Simulation summary

We ran DFT (r2SCAN) on Mg2Zn3O5 (#139) and found that its V/N is 9.6 Å^3/atom. When Sc5Ga3N8 (Cmm2) is calculated with mBEEF, the directionally averaged hole effective mass (harmonic mean) is 0.489 mₑ. When NiSn (#194) is calculated with DFT (r2SCAN), the V/N is 17.0 Å^3/atom. Measurements on it find a volume of 18.18 Å³/atom (diffraction). We ran r²SCAN with HSE06 band edges on crystalline TiAlN2 on an a-ZrO2 substrate (remark: a learned potential made the glass; doubtful) and found that its φBp is 4.342 eV. When Pb2Sn2S3Se (#166) (uniaxial strain ε = -1.5% along [0001]) is calculated with DFT (r2SCAN), the frequency of the lowest Γ-point optical mode (negative values denote imaginary frequencies) is -51.42 cm^-1. We ran HISS on Sr2NbO4 (#139) (20 GPa) and found that its frequency of the lowest Γ-point optical mode (negative values denote imaginary frequencies) is 131.1 cm^-1. When Ba4Hg3Tl (I4/mmm) is calculated with DFT (r2SCAN), the reflectance at 450 nm is 68 %, the reflectance at 550 nm is 65 %, the reflectance at 633 nm is 65 % and the reflectance at 650 nm is 65 %. When Mg on In's site in AgMg2InTe4 (I-42m) (in the growth that favours it most) is calculated with r²SCAN+rVV10 with HSE06 band edges, the midgap formation energy is 0.26 eV. When OsAs2Se (#58) is calculated with DFT (r2SCAN), the theoretical density is 9.34 g/cc, the energy above the convex hull of competing phases is 167 meV per atom and the cohesive energy per atom is 4.20 eV/atom. When RaHfSe3 (#12) is calculated with r²SCAN+rVV10, the principal component of the electric field gradient at the radium site is 11.2 ×10²¹ V/m² and the electric field gradient asymmetry η at the radium nucleus is 0.35. We ran DFT (r2SCAN) on KSi (#142) and found that its √⟨u²⟩ per Cartesian component for K at 298 K is 0.167 Å and its √⟨u²⟩ per Cartesian component for Si at 298 K is 0.143 Å. We ran r²SCAN+U on NaPu2F8 (#2) and found that its density of states at the Fermi energy is 0.64 per eV per atom. We ran r²SCAN with HSE06 band edges on Hf at the Sc position in Sc2S3 (#2) (most favourable growth environment for this defect, position 2i, (x, y, z) = (0.33, 0.84, 0.48)) and found that its midgap formation energy is -0.73 eV. We ran DFT (r2SCAN) on a (1 0 0) slab of G-phase Zr6Co7Al16 (top layer 4 Al, then Zr and, on the other side, top layer 4 Al, then Zr4Co3) and found that its γ_avg is 2.13 J/m2 and its mean direction-averaged surface stress (tensile positive) is 1.1 N/m. When Cl at the S position in AuGaS2 (#9) (on the 4a site, fractional coordinates 0.26, 0.17, 0.77) is calculated with r²SCAN with HSE06 band edges (remark: further charges may be stable), the (+/-) level relative to the valence band maximum is 1.30 eV and the (+/-) level's depth below the conduction band minimum is 0.85 eV. When olivine Mg2GeO4 is calculated with DFT (r2SCAN), the elastic stiffness constant C11 is 195 GPa, the elastic stiffness constant C12 is 66.1 GPa, the elastic stiffness constant C13 is 65.4 GPa, the elastic stiffness constant C22 is 221 GPa, the elastic stiffness constant C23 is 64.9 GPa and the elastic stiffness constant C33 is 323 GPa. We ran DFT (r2SCAN) on Zr2TiIr3 (#71) and found that its reflectance at 450 nm is 54 %, its reflectance at 550 nm is 52 %, its reflectance at 633 nm is 51 % and its reflectance at 650 nm is 52 %. When BeTe (P42/mnm) (-2% uniaxial strain along [110]) is calculated with r²SCAN+D4, the frequency of the lowest Γ-point optical mode (negative values denote imaginary frequencies) is 18.15 cm^-1, the ⟨ε∞⟩ is 6.580 and the long-wavelength index of refraction (isotropic average) is 2.565. When unstrained BeTe (F-43m) is measured, the electronic permittivity is 6.9 and the refractive index is 2.65 (at 589 nm). We ran HISS on Fe6Cu3PdNi2 (#123) and found that its computed bandgap is 0.00 eV. When Na3MnSn3Se8 (#166) is calculated with r²SCAN+rVV10, the principal component of the electric field gradient at the sodium site is -0.38 ×10²¹ V/m², the electric field gradient asymmetry η at the sodium nucleus is 0.30, the abs(CQ) for Na is 0.947 MHz, the highest nuclear quadrupole resonance frequency of sodium is 0.480 MHz, the principal component of the electric field gradient at the manganese site is -0.48 ×10²¹ V/m² and the electric field gradient asymmetry η at the manganese nucleus is 0.41. We ran r²SCAN+rVV10 on C10H20N4O6 (#14) and found that its computed bandgap is 2.40 eV. We ran r²SCAN+rVV10 on Cs2BeCrSe4 (#70) and found that its energy above hull (E_hull) is 36 meV per atom, its cohesive energy per atom is 3.57 eV/atom and its theoretical density is 4.27 g/cc. When Rb2PdF5 (#123) is calculated with DFT (r2SCAN), the rate of change of the band gap with pressure is -12.8 meV/GPa, the computed volume deformation potential of the band gap aV is 0.27 eV, the computed hydrostatic deformation potential of the lowest direct gap (dE/d ln V) is 0.24 eV, the d ln M/d ln V is 0.22 and the inverse volume compressibility is 21.2 GPa. We ran DFT-LDA on LaIrAsO (#129) and found that its V/N is 17.3 Å^3/atom.